Computed values

PBEsol run on Sb3SiTi5 in P63/mcm finished: compression modulus = 129 GPa
r2SCAN+rVV10 with HSE06 band edges run on bilayer with CdCl2 on top of MoSi2N4 (remark: this method failed a lab check: barrier for holes) finished: hole barrier from MoSi2N4 into CdCl2 = 3.00 eV
r2SCAN shifted to the HSE06 gap run on AlO3Sc perovskite finished: static refractive index n(0) = 1.94, electronic dielectric constant = 3.75, index of refraction n for 589 nm light = 1.96, optical anisotropy Δn in the long-wavelength limit = 0.045, birefringence value (Δn) at λ = 589 nm = 0.049, ν_d = 51
G0W0+BSE run on vacancy-ordered double perovskite Cl6PtRb2, (001) biaxial strain, ε = +1% finished: refractive index n at 589 nm with electron-hole interaction = 1.833 [lab value: unstrained Cl6PtRb2 (Fm-3m): refractive index = 1.817 (powder, at 589 nm, grain immersion in white light)]
r2SCAN+rVV10 run on GdScH2Br4 in P-6m2 finished: in-plane (ab) electron effective mass = 8.5 m0, effective electron mass in the c direction = 11 m0
r2SCAN+rVV10 run on NaLaP2Se6 in P-1 finished: La 5d orbital occupancy per atom = 1.7, La 4f orbital occupancy per atom = 0.2, lanthanum 4f band centre (filled states only, valence band top at zero) = -1.21 eV, P 3p orbital occupancy per atom = 3.0, Se 4p orbital occupancy per atom = 4.5, selenium 4p band centre (filled states only, valence band top at zero) = -2.06 eV
r2SCAN+rVV10 with HSE06 band edges run on Cs3Tb2DyS6 in C2/m, Zr on Dy's site (remark: further charges may be stable) finished: zero-phonon line energy E_ZPL for capture of a hole by the defect with charge 0 = 2.50 eV, d_FC (hole capture, initial charge state 0) = 0.37 eV, mean phonon energy of the q → q + 1 hole-capture transition with q = 0 = 33 meV, lower bound on the electron–phonon coupling strength (Huang–Rhys S) for hole capture at defect charge 0 = 11.1, classical barrier for nonradiative hole capture in charge state 0 = 3.11 eV, PL peak position for radiative hole capture by the 0 charge state = 2.14 eV
r2SCAN run on HfTaMn4 in P-3m1 finished: mean net atomic charge of Hf from Bader analysis = 1.22 e, mean net atomic charge of Ta from Bader analysis = 0.48 e, mean net atomic charge of Mn from Bader analysis = -0.43 e
HSE06+SOC run on C2H10Ce2F10N2 in C2/c, electrons (remark: The electrons are so heavy that they may hop rather than move in bands, which the calculation assumes) finished: Seebeck coefficient at 900 K and a carrier concentration of 1e+18 cm⁻³ = -907 uV/K, Seebeck coefficient at 900 K and a carrier concentration of 1e+19 cm⁻³ = -708 uV/K, Seebeck coefficient at 900 K and a carrier concentration of 1e+20 cm⁻³ = -510 uV/K, Seebeck coefficient at 900 K and a carrier concentration of 1e+21 cm⁻³ = -311 uV/K
r2SCAN run on CKO3Tl in C2/c finished: average volume per atom = 16 A^3/atom
r2SCAN run on B3Ba3BrO9Pb2 in C2221 finished: powder SHG coefficient = 1.00 pm/V, d_max for E(2ω) ∥ E(ω) = 1.37 pm/V, Miller's ratio = 0.052 pm/V
HSE06 run on NaGaCl2F2 in Cmcm finished: theoretical band gap E_g = 5.7 eV
r2SCAN run on Y3MnIn3Ge2 in P-62m finished: net magnetization = 0.0 μ_B/atom
r2SCAN with HSE06 band edges run on BaF8Sr3 in Pm-3m, S-for-F substitution (S_F) (remark: further charges may be stable) finished: zero-phonon line energy E_ZPL for capture of a hole by the defect with charge -1 = 4.79 eV, d_FC (hole capture, initial charge state -1) = 1.08 eV, mean phonon energy of the q → q + 1 hole-capture transition with q = -1 = 38 meV, lower bound on the electron–phonon coupling strength (Huang–Rhys S) for hole capture at defect charge -1 = 28.8, PL peak position for radiative hole capture by the -1 charge state = 3.71 eV
r2SCAN+rVV10 run on AsBa2CuO in P21/m finished: compression modulus = 57 GPa
r2SCAN+rVV10 run on Ba(110)/Sc2O3(110) interface (remark: this method failed a lab check: a work of adhesion's change between two substrates) finished: work of separation = 0.95 J m-2, W_ad (capped at 2γ_metal) = 0.80 J m-2, Young–Dupré contact angle = 0 deg
r2SCAN+rVV10 run on Sb2AsSe in Cm (remark: metallic, and in good metals electrons carry most of the heat) finished: K/G = 2.79, compressional wave velocity = 3.12 km s⁻¹, shear sound velocity = 1.54 km s⁻¹, average sound velocity = 1.73 km s⁻¹, Debye temperature = 173 K, minimum lattice contribution to the thermal conductivity = 0.39 W/mK
r2SCAN run on AlCa3Pt3 in Cmcm finished: N_3d(E_F) of Ca in states/(eV·Ca atom) = 0.25, N_5d(E_F) of Pt in states/(eV·Pt atom) = 0.19, N_3p(E_F) of Al in states/(eV·Al atom) = 0.51
r2SCAN run on LiO2 in Pbca finished: first-neighbor distance r(O–O) = 1.33 Å, minimum Li–O interatomic distance = 1.98 Å
r2SCAN run on GeS2Sr in R-3m finished: electron effective mass = 0.30 m0
r2SCAN run on largely disordered Zr3Sr deposited on Al2O3, with 2 O/nm² at the interface (remark: a learned potential made the glass; this method failed its lab check) finished: eWF = 3.296 eV
r2SCAN run on Au3Ca2Zn6 in P-62m finished: heat of formation = -0.4 eV per atom
r2SCAN run on Er2O7Ru2 pyrochlore, T/K = 600 finished: cutoff frequency for 50% of the phonon heat transport = 50 cm-1, cutoff frequency for 90% of the phonon heat transport = 256 cm-1
r2SCAN run on BaCu4S3 in Cmcm, self-trapped electron (remark: The perfect crystal gains by a distortion that a defect or a carrier set off in another calculation, so it is probably unstable at 0 K, and these numbers are for the undistorted form; no self-trapped carrier was found) finished: trapping energy = 0.00 eV
r2SCAN run on CaGa2La in Amm2 finished: main component V_zz of the EFG tensor at Ca = 0.50 ×10²¹ V/m², EFG asymmetry (Ca) = 0.50, magnitude of C_Q(Ca) = 0.489 MHz, highest Ca NQR frequency = 0.102 MHz, main component V_zz of the EFG tensor at La = 1.30 ×10²¹ V/m², EFG asymmetry (La) = 0.29
r2SCAN+rVV10 run on C6H8CoO4 in C2/c finished: hole mass parallel to the c-axis = 1.9 m0
PBEsol+DMFT at 600 K with a fixed double counting run on B2FeTa2 in P4/mbm, double counting: fixed, bands: pbesol, kelvin: 600 finished: magnetic-ion share of the DMFT DOS at the gap edge where that share is smaller (0 if gapless or if a wide band sets the gap) = 0.00 %
r2SCAN with HSE06 band edges run on Cu2HfSe3 in C2/m, F-for-Se substitution (F_Se), 4i, frac. coords. 0.42 0 0.65, growth conditions minimizing the defect's E_form finished: E_form at the VBM (q = +1) = 1.00 eV, E_form at the VBM (q = 0) = 2.21 eV
r2SCAN run on SrPdGa3 in Cmcm finished: u_rms(Ga) along a at 298 K = 0.093 Å, r.m.s. amplitude of vibration of gallium parallel to the b axis at 298 K = 0.096 Å, root-mean-square displacement of gallium along the c axis at 298 K = 0.095 Å
PBEsol run on Al6AsN3P2 in Pm, Te-for-As substitution (Te_As), site fraction 1/4 finished: density of states within about 0.4 eV of the Fermi energy = 0.078 states/eV per atom
r2SCAN run on Zr4Ni2S in C2/m finished: elastic stiffness C44 = 40.3 GPa, elastic stiffness C55 = 61.7 GPa, elastic stiffness C66 = 76.5 GPa, elastic stiffness C15 = -3.2 GPa, elastic stiffness C25 = 11.7 GPa, elastic stiffness C35 = 0.7 GPa
r2SCAN run on Ag3I6MnO18 in P-1 finished: m_e* (DOS) = 4.8 m0, effective density of states at the conduction band edge at 300 K = 2.7e+20 cm⁻³, energy separation to the next conduction band of the same spin = 1.51 eV, separation between E_c↑ and E_c↓ = 1.20 eV, hole mass = 10 m0, DOS effective mass m*_DOS (holes) = 7.5 m0